Computed values

Ni2MnIn intermetallic (space group Fm-3m); r²SCAN; ρ: 8.71 g/cm3; energy above the convex hull of competing phases: 49 meV/atom; cohesive energy per atom: 3.94 eV/atom; N(EF): 0.83 per eV per atom
Cs3 H4 Mg1 O4 P3 (space group P21); r²SCAN; net magnetic moment μ: 0.00 μB per atom
scandium niobium oxide ScNbO4 (space group P-4m2); rSCAN; theoretical direct band gap: 2.559 eV [experiment: ScNbO4 (monoclinic wolframite-type, P2/c): band gap 4.8 eV (powder, UV-vis diffuse reflectance)]
La3Si3F2 (space group Amm2); r2SCAN+rVV10; formation energy per atom: -2.03 eV/atom
BaHfN2 (space group R3m), +1.2% biaxial strain in the (0001) plane; HSE06@PBE; theoretical bandgap energy: 2.58 eV [experiment: unstrained BaHfN2 (P4/nmm): band gap 2.17 eV (polycrystal, optical absorption edge)]
magnesium cadmium sulfide Mg5CdS6 (space group P3m1); r2SCANh; theoretical smallest direct band-gap energy Eg,dir: 3.58 eV; ρ: 2.56 g/cm3; energy above the convex hull of competing phases: 22 meV/atom
bismuth telluride Bi2Te3 (space group R-3m), freestanding sheet, 3-layer slab; PBE+D3(BJ); cleaving energy: 0.46 J/m^2
tetragonal rutile SnO2, (001) plane strained biaxially by +1.5%; PET-MAD-S 1.6 (machine-learned potential); strain-induced change in total energy: 5.199 meV/atom; mean biaxial stress (tension positive): 4.467 GPa
KBaTeBr (space group R3m); the Bethe-Salpeter equation (on r2SCAN's bands); Eb^BSE (lowest singlet exciton): 0.477 eV; energy offset ΔE of the lowest optically bright exciton from the lowest singlet state: 2 meV; total oscillator strength density of the lowest-lying bright exciton: 0.11 per nm³; oscillator strength f of the lowest-energy bright exciton, maximized over light polarization: 0.2 per nm³; singlet–triplet energy gap ΔEST: 38.6 meV
lithium barium vanadium oxide LiBaVO4 (space group C2/m); r²SCAN; formation energy per atom: -2.86 eV/atom
Ga3 N2 P1 (space group Cmc21); PBE; static relative permittivity: 13.1
silver aluminum telluride AgAlTe2 (space group I-42d); HSE06; theoretical bandgap energy: 2.07 eV [experiment: band gap 2.3 eV]
rubidium lithium beryllium fluoride RbLiBe2F6 (space group P1); HSE06; theoretical smallest direct band-gap energy Eg,dir: 10.12 eV
As1 Hf1 Li1 Si1 (space group P4/nmm); r²SCAN; net magnetic moment μ: 0.00 μB per atom
rubidium nickel hydride Rb2NiH4 (space group I4/mmm); r²SCAN; net magnetic moment μ: 0.00 μB per atom
elpasolite K2NaAlH6; PBEsol; ρ: 1.735 g/cm3; mean nearest-neighbor separation: 2.031 Å; a: 8.010 Å; average distance d_avg from K to the 12 nearest atoms: 2.841 Å [experiment: a = 8.121 Å (cubic elpasolite, powder, synchrotron XRD)]
ordered K1.5Na1.5As (space group Pn-3m); r²SCAN; atomic volume: 26.8 Å³ per atom
lithium telluride LiTe (space group Imm2); r2SCAN+rVV10; formation energy per atom: -0.79 eV/atom
C4 O4 Pb1 (space group I4/mcm); r²SCAN; high-frequency dielectric constant: 4.45
fluorite-type SrF2; LDA; bulk modulus B0: 85 GPa [experiment: bulk modulus 70 GPa (cubic, polycrystal, 293 K)]
Mo2RhCu (space group P4mm); r²SCAN; formation energy per atom: 0.13 eV/atom
Bi1 I3 O9 (space group R-3); r2SCAN+rVV10; lowest optical phonon frequency at Γ: 49 cm-1; maximum zone-center phonon frequency with LO-TO splitting: 815 cm-1; minimum principal static dielectric constant εs,min: 7.81
AuGa2 (space group Fm-3m), +1.5% uniaxial strain along [001]; PBEsol; atomic volume: 18.8 Å³ per atom [experiment: unstrained AuGa2 (Fm-3m): volume 18.57 Å³/atom (diffraction)]
Cd2 Hg3 S3 Te3 Zn1 (space group Cm), (010) facet, 13.0 Å thick film; HSE06; theoretical direct band gap: 1.319 eV